Computed values

r²SCANh run on double perovskite barium indium tantalate finished: enthalpy of formation = -3.0 eV atom⁻¹
HSE06 run on ScPSO7 (P1) finished: theoretical minimum direct band gap = 6.71 eV
r2SCAN run on Cu3Mn2O3F3 (P1) finished: enthalpy of formation = -1.6 eV atom⁻¹
r2SCAN run on BiScO4 (Cmmm), temperature: 300 finished: relative weight of four-phonon processes in the scattering of heat-conducting phonons at 300 K (r2SCAN Boltzmann transport) = 4 %, MFP below which phonons contribute 50% of κ_lat at 300 K (r²SCAN, BTE) = 55.5 nm
PBE run on LuIr3 (R-3m) finished: theoretical density = 17.84 g/cm3, formation energy with respect to competing phases = 57 meV atom⁻¹, cohesive energy E_c = 7.09 eV atom⁻¹, electronic density of states at the Fermi level N(E_F) = 1.12 per eV per atom
HSE06 run on Na4TlI5 (I4/m) finished: theoretical minimum direct band gap = 3.79 eV
HSE06@PBE run on AlB2N2P (I-4m2), uniaxially strained by -3.6% along [100] finished: theoretical electronic band gap = 1.5 eV
r²SCAN+rVV10 run on ZnGa (R-3m) finished: theoretical density = 7.08 g/cm3, formation energy with respect to competing phases = 73 meV atom⁻¹, cohesive energy E_c = 2.28 eV atom⁻¹, electronic density of states at the Fermi level N(E_F) = 0.25 per eV per atom
PBE run on KBaVS4 (P2_1/m) finished: cell volume per atom = 30 Å3/atom
PBE run on hcp elemental silver (P6_3/mmc) finished: average DOS within approximately ±0.2 eV of the Fermi level = 0.276 states/eV per atom, mean carrier speed at the Fermi energy = 13.00 10⁵ m/s
LDA run on Sn2SeTe (R-3m), uniaxially strained by +3% along [1-100] finished: cell volume per atom = 28 Å3/atom
r2SCAN run on TiRu3B (Pm-3m) finished: magnetization M = 0.0 μ_B/atom
PBE run on CsCl-type AuZn, uniaxial ε_[111] = +1%, ε_⊥ = 0 finished: lowest optical-branch frequency at the BZ center (negative for an imaginary mode) = 147.0 cm^-1
r2SCAN run on Dy3Hg2ZnSn2 (Cmcm) finished: theoretical density = 10.28 g/cm3, formation energy with respect to competing phases = 44 meV atom⁻¹, electronic density of states at the Fermi level N(E_F) = 0.51 per eV per atom
r2SCAN run on KLaNb4O12 (Pm) finished: enthalpy of formation = -3.0 eV atom⁻¹
r²SCAN+rVV10 run on RbKI2 (Fm-3m) finished: stabilisation energy of the self-trapped hole relative to the delocalised hole = 0.47 eV, self-trapped hole level depth = 1.89 eV, hole polaron migration barrier = 0.08 eV
PBEsol run on NpSe3 (Pm-3n) finished: Hubbard-I f-to-conduction-band excitation energy = 0.5 eV
the study of a defect (r²SCAN+rVV10, against HSE06's band edges) run on KLuSnO4 (Pnma), H_{i} finished: defect formation energy E_f (E_F at midgap, most favorable chemical potentials) = 0.12 eV
r2SCAN run on TmAg4Al (Cmc21) finished: enthalpy of formation = -0.2 eV atom⁻¹
Boltzmann equation in PET-MAD, on a structure that the potential relaxed and DFT didn't run on Hf2N2Te (P6_3/mmc), temperature: 300 finished: direction-averaged lattice thermal conductivity at 300 K from the phonon BTE with a machine-learning interatomic potential = 9.60 W/mK, κ_L along the highest-κ_L direction (BTE, MLIP, 300 K) = 12.21 W/mK, smallest eigenvalue of κ_lat (ML potential, phonon BTE, T = 300 K) = 4.38 W/mK, lattice thermal conductivity anisotropy ratio κ_max/κ_min at 300 K (BTE, machine-learned potential) = 2.79, Tr(κ_L)/3 of the isotope-pure crystal at 300 K from the phonon Boltzmann equation with an ML interatomic potential = 10.08 W/mK, MLIP-predicted mean relative line width of the phonon modes at 300 K from the Peierls-Boltzmann equation = 0.9 %
PBEsol run on HgPbF4 (P4/mmm) finished: cell volume per atom = 16 Å3/atom
r2SCAN run on TmHgPb (P-62m) finished: cell volume per atom = 26 Å3/atom
r2SCAN run on C15 NbCr2 finished: theoretical density = 7.92 g/cm3, formation energy with respect to competing phases = 151 meV atom⁻¹, cohesive energy E_c = 4.32 eV atom⁻¹, electronic density of states at the Fermi level N(E_F) = 0.99 per eV per atom [lab value: density 7.7 g/cm³ (C15, 298 K)]
r2SCAN run on NaPd2H5 (Cmmm) finished: cell volume per atom = 9 Å3/atom
SevenNet-l3i5 (machine-learned potential) run on SrSiCO (P3m1) finished: lowest optical-branch frequency at the BZ center (negative for an imaginary mode) = -236.5 cm^-1
r2SCAN run on titanium orthosilicate (F-43m) (remark: doubtful: the cell's symmetry or starting geometry may have kept it from a lower structure) finished: theoretical density = 1.887 g/cm3, cell parameter a = 7.898 Å
r²SCAN+D4 run on gold monoiodide (I4_1/amd) finished: magnetization M = 0.0 μ_B/atom
r2SCAN run on MgCuGe (F-43m) finished: cell volume per atom = 17 Å3/atom
r2SCAN run on potassium strontium vanadate (Pnma) finished: theoretical density = 3.72 g/cm3, formation energy with respect to competing phases = -41 meV atom⁻¹, cohesive energy E_c = 5.55 eV atom⁻¹
r²SCAN+rVV10 run on zircon-type scandium orthophosphate finished: magnetization M = 0.0 μ_B/atom
vdW-DF2 run on bcc molybdenum finished: cell volume per atom = 17 Å3/atom [lab value: volume 15.59 Å³/atom (diffraction)]
PBEsol run on WMoCGe (P3m1) finished: lowest optical-branch frequency at the BZ center (negative for an imaginary mode) = 157.1 cm^-1, basal-plane resistivity due to electron-phonon scattering at 300 K = 29.82 μΩ cm, c-axis ρ_e-ph at 300 K = 13.53 μΩ cm, total EPC strength λ = 0.337, electron mean free path at 300 K = 7.412 nm